pseudowollastonite-type BaGeO3 [C2/c] by r2SCANh (remark: without LO-TO splitting) → maximum zone-center phonon frequency (no LO-TO splitting) 884 1/cm
FeGeO3 clinopyroxene [C2/c] by r2SCAN+U (remark: without LO-TO splitting) → maximum zone-center phonon frequency (no LO-TO splitting) 818 1/cm
GeO5Pb3 [P-43m] by PBEsol (remark: without LO-TO splitting) → maximum zone-center phonon frequency (no LO-TO splitting) 722 1/cm
Sr2ScAuO6 [Fm-3m] by PBEsol (remark: without LO-TO splitting) → maximum zone-center phonon frequency (no LO-TO splitting) 789 1/cm
rock-salt PbSe [Fm-3m] by OFR2 (remark: without LO-TO splitting) → maximum zone-center phonon frequency (no LO-TO splitting) 49 1/cm; vs expt.: zone-centre TO phonon 44 cm⁻¹ (NaCl type, 77 K)
AlSiCN [P3m1], -2.4% biaxial strain in the (0001) plane by LDA (remark: without LO-TO splitting) → maximum zone-center phonon frequency (no LO-TO splitting) 858 1/cm
AlCd2 [Cmmm] by PBEsol (remark: without LO-TO splitting) → maximum zone-center phonon frequency (no LO-TO splitting) 196 1/cm
AlIr2Ti [Fm-3m] by PBEsol (remark: without LO-TO splitting) → maximum zone-center phonon frequency (no LO-TO splitting) 313 1/cm
AsO6SbSn [P312] by HSE06 (remark: without LO-TO splitting) → maximum zone-center phonon frequency (no LO-TO splitting) 705 1/cm
MoO3 [P63] by r2SCAN (remark: without LO-TO splitting) → maximum zone-center phonon frequency (no LO-TO splitting) 986 1/cm; vs expt.: MoO3 (Pnma): highest zone-centre phonon 996 cm⁻¹ (298 K, b_u Mo-O stretch, infrared)
Se4Ta [P4/mcc] by PET-OMAD-S (machine-learned potential) (remark: without LO-TO splitting) → maximum zone-center phonon frequency (no LO-TO splitting) 222 1/cm
PbTe [P63/mmc], ε_[11-20] = +0.8%, uniaxial by LDA (remark: without LO-TO splitting) → maximum zone-center phonon frequency (no LO-TO splitting) 111 1/cm; vs expt.: unstrained PbTe (rocksalt, Fm-3m): highest zone-centre phonon 25.81 cm⁻¹ (single crystal, 100 K, inelastic neutron scattering)
Lu4SnC2Sb [P-6m2], on the lattice of Sc4SnC2Sb by PBEsol (remark: without LO-TO splitting) → maximum zone-center phonon frequency (no LO-TO splitting) 572 1/cm
AgF5In [Immm] by r2SCAN (remark: has imaginary modes; without LO-TO splitting) → maximum zone-center phonon frequency (no LO-TO splitting) 607 1/cm
Pd2PtCu [P4/mmm], on the lattice of Pd2PtAu by N12 (remark: without LO-TO splitting) → maximum zone-center phonon frequency (no LO-TO splitting) 174 1/cm
CO2 [P42/mnm] by HSE06+D3 (remark: without LO-TO splitting) → maximum zone-center phonon frequency (no LO-TO splitting) 2431 1/cm; vs expt.: CO2 (alpha-CO2 (cubic), Pa-3): highest zone-centre phonon 2344 cm⁻¹ (film, 65 K, infrared transmission spectroscopy)
Cu2TeY2 [P-6m2] by HSEsol (remark: without LO-TO splitting) → maximum zone-center phonon frequency (no LO-TO splitting) 238 1/cm
Ag2IrF6 [P42/mnm] by r2SCAN (remark: has imaginary modes; without LO-TO splitting) → maximum zone-center phonon frequency (no LO-TO splitting) 570 1/cm
PbBrI [C2/m] by r2SCAN+rVV10 (remark: without LO-TO splitting) → maximum zone-center phonon frequency (no LO-TO splitting) 122 1/cm
O8RuSr4Ti [Cmmm] by r2SCAN (remark: without LO-TO splitting) → maximum zone-center phonon frequency (no LO-TO splitting) 792 1/cm
K2Te2O5 [P21/c] by r2SCAN (remark: without LO-TO splitting) → maximum zone-center phonon frequency (no LO-TO splitting) 778 1/cm
AsCaH [P21/m] by PBEsol+D3 (remark: without LO-TO splitting) → maximum zone-center phonon frequency (no LO-TO splitting) 1806 1/cm
BPSe4 [I-4] by r2SCAN (remark: without LO-TO splitting) → maximum zone-center phonon frequency (no LO-TO splitting) 593 1/cm
Cl5Gd3O6Si2 [C2/m] by r2SCAN (remark: has imaginary modes; without LO-TO splitting) → maximum zone-center phonon frequency (no LO-TO splitting) 1120 1/cm